Within PET-MAD-S 1.6+D3(BJ) (machine-learned potential), CuAu-ordered copper aluminium disulphide (at p = 3 GPa) is found to have a volume of 17.5 Å³ per atom. As measured, CuAlS2 (I-42d) at ambient pressure has a volume of 18.57 Å³/atom (diffraction).
Ir3PtGa4 (space group P4/mmm) was studied in vdW-DF2, where its volume equals 16.0 Å³ per atom.
Within r²SCAN+rVV10, CrTiSi<sub>3</sub>C<sub>5</sub> (space group P3m1) ((0001) in-plane biaxial strain of +0.5%) is found to have a volume of 11.1 Å³ per atom.
rhombohedral Se (space group R-3) (at 4 GPa) was studied in vdW-DF3-opt2, where its volume equals 22.6 Å³ per atom. In the lab, Se (R-3) at ambient pressure shows a volume of 27.51 Å³/atom (diffraction).
Within DFT-PBEsol, MgCu<sub>2</sub>SiSe<sub>4</sub> (space group I-42m) is found to have a volume of 21.7 Å³ per atom. Measurements on MgCu2SiSe4 (Pmn21) find a volume of 21.98 Å³/atom (293 K, diffraction).
In<sub>5</sub>Sn<sub>2</sub>Bi<sub>5</sub> (space group C2/m) was studied in r²SCAN+rVV10, where its volume equals 28.8 Å³ per atom.
Within OFR2, CrPd2Ag (space group P4/mmm) (at 8 GPa) is found to have a volume of 14.3 Å³ per atom.
HfTeS (space group P3m1) was studied in r²SCAN+rVV10, where its volume equals 26.6 Å³ per atom.
monoclinic Rb2AcBiS4 (space group P2/m) (P = 4 GPa) was studied in r²SCAN+SOC, where its volume equals 28.5 Å³ per atom.
Within DFT-PBEsol, Zn2SnSiO6 (space group R3) (+1.2% biaxial strain in the (11-20) plane) is found to have a volume of 10.0 Å³ per atom.
BaIrPd2Ga4 (space group R-3m) was studied in DFT (r2SCAN), where its volume equals 19.4 Å³ per atom.
SrCa4Zn2 (space group P21/m) was studied in DFT (r2SCAN), where its volume equals 34.6 Å³ per atom.
Within PET-OMAD-S (machine-learned potential), GeSn3Te3Se (space group Amm2) is found to have a volume of 28.9 Å³ per atom.
Within DFT (r2SCAN), CdTiTeO<sub>6</sub> (space group P312) is found to have a volume of 12.3 Å³ per atom.
Ir<sub>3</sub>Ge<sub>2</sub>Te (space group P2<sub>1</sub>/c) was studied in r²SCAN+rVV10, where its volume equals 17.0 Å³ per atom.
SrMgPd (space group P4/nmm) was studied in DFT (r2SCAN), where its volume equals 25.6 Å³ per atom.